* monoclinic Ga3PSe3 (Pc): DFT (r2SCAN) magnetic moment per atom 0.00 μ_B/atom
* La5Tl3Br (P63/mcm): DFT (PBE) magnetic moment per atom 0.00 μ_B/atom
* cubic lithium hydride (LiH) (Fm-3m): DFT (PBE) volume per atom 8.0 A^3/atom; vs experiment: volume = 8.16 Å³/atom (diffraction)
* LiMgPdCd (F-43m): PET-OMAD-S (machine-learned potential) (remark: without LO-TO splitting) highest phonon wavenumber at q = 0 (without LO–TO splitting) 348 cm-1
* cubic InLiLu2 (Fm-3m): DFT (PBEsol) logarithmic average phonon frequency ω_log 12.0 meV, λ_ep⟨(ħω)²⟩ 59 meV²
* tetragonal AlLiO8W2 (P-4m2): at 0 K, r2SCAN max. clamped EO coefficient r_ij 2.36 pm/V, clamped n³r along the optimal direction 13.7 pm/V, largest clamped electro-optic figure of merit n³r/ε with ε along the field 2.02 pm/V
* trigonal AuRh2Sc3 (P-3m1): BLYP calculated band-gap energy 0.00 eV
* orthorhombic CaO·H2O (Pmmn): DFT (PBE) volume per atom 10.0 A^3/atom; vs experiment: CaH2O2 (P-3m1): volume = 10.96 Å³/atom (diffraction)